DFT results

| formula | symmetry | case | measured | functional | result |
|---|---|---|---|---|---|
| NbN | Fm-3m | - | bulk modulus 292 GPa (single crystal, from measured single-crystal elastic constants) | B3LYP | bulk modulus 314 GPa |
| Y₈SiAs₃Te₄ | R3̄m | - | - | r²SCAN+rVV10 | electrons per atom (filled shells, Y 4d) 2.1; electrons per atom (filled shells, Si 3p) 3.3; band centre from the Fermi level (filled shells, Si 3p) -2.01 eV; electrons per atom (filled shells, As 4s) 1.5; band centre from the Fermi level (filled shells, As 4s) -11.34 eV; electrons per atom (filled shells, As 4p) 4.0 |
| film of Pnma ScAlO₃(001) on I4̄2d CaGeN₂(100) | - | - | - | r²SCAN+rVV10 | work of separation 3.05 J/m²; shortest distance across 1.90 Å; interface dipole 1.01 eV |
| Ba4LiAg3Cu4As8 | I-42m | - | - | SevenNet-0 (machine-learned potential) | bulk modulus 64 GPa |
| V2Co | I4/mcm | on the lattice of Ta2Co | - | DFT (PBEsol) | density of states within about 0.2 eV of the Fermi level 1.550 states/eV per atom |
| Sr₃MgO | Pm3̄m | - | - | hybrid DFT (HSE06) | bulk modulus 34 GPa |
| OsGa2 | I4/mmm | - | - | Boltzmann transport at a constant relaxation time (r²SCAN's bands fitted to HSE06's, with spin-orbit coupling) | complexity factor with 10²⁰ holes per cm³ at 600 K 3.7 |
| LaY₂Ni | P4/mmm | - | - | DFT (r2SCAN) | permittivity at 633 nm (ε1) -7.5; permittivity at 633 nm (ε2) 16 |
| Mg₃WN₄ | Pmn2₁ | - | - | AMSET without the carriers' screening of phonons (r²SCAN's bands fitted to HSE06's, with spin-orbit coupling) | share of polar phonons in the pure crystal's scattering of holes at 900 K 79 %; ratio of the best axis's peak power factor with holes at 900 K by AMSET to the worst axis's at that doping 3.5; peak power factor with holes at 900 K by AMSET along the best axis 8.1 μW/(cm K²); conductivity with 10¹⁹ holes per cm³ at 900 K by AMSET 1 S/cm; mobility with 10¹⁹ holes per cm³ at 900 K by AMSET 1 cm²/(V s) |
| ZrV₄W | F4̄3m | - | - | DFT (r2SCAN) | field gradient Vzz (Zr) 0.00 ×10²¹ V/m²; field gradient Vzz (V) 2.26 ×10²¹ V/m²; field gradient's asymmetry (V) 0.00; quadrupole coupling size (V) 2.84 MHz; highest NQR line (V) 0.610 MHz; field gradient Vzz (W) 0.00 ×10²¹ V/m² |
| Sc₆PSe₃S₂ | C2/m | - | - | DFT (r2SCAN) | colour CIELAB (L*) 62; colour CIELAB (a*) 17; colour CIELAB (b*) 28; colour CIELAB (C*) 33 |
| Sc₂CS | R3̄m | - | - | DFT (r2SCAN) | mean Bader charge (Sc) 1.78 e; mean Bader charge (C) -2.15 e; mean Bader charge (S) -1.40 e |
| BaIn₂Te₄ | Cccm | - | - | HSE06+SOC | undoped Seebeck coefficient (900 K) -417 μV/K |
| In₃Al₅O₁₂ | Ia3̄d | at 600 K | - | DFT (r2SCAN) | lattice thermal conductivity 2.5 W/(m K); isotopically pure lattice thermal conductivity 2.6 W/(m K); lattice thermal conductivity in 100 nm grains 2.4 W/(m K); lattice thermal diffusivity 0.70 mm²/s; isochoric heat capacity 3.60 MJ/(m³ K); heat capacity weighted anharmonic linewidth percent of frequency 6.6 |
| K8Bi2Te | Immm | - | - | r²SCAN+rVV10 shifted to the HSE06 gap | refractive index at long wavelengths 2.53; electronic permittivity 6.38; refractive index at 589 nm 3.00; birefringence at long wavelengths 0.020; birefringence at 589 nm 0.216; onset of direct absorption at 1 per μm 0.98 eV |
| C2/c BiVO4(11-1) on I41/a AgTcO4(101), fit 2 | - | - | - | r²SCAN+rVV10 | work of separation 0.984 J/m²; shortest distance across 2.44 Å; interface dipole -0.364 eV |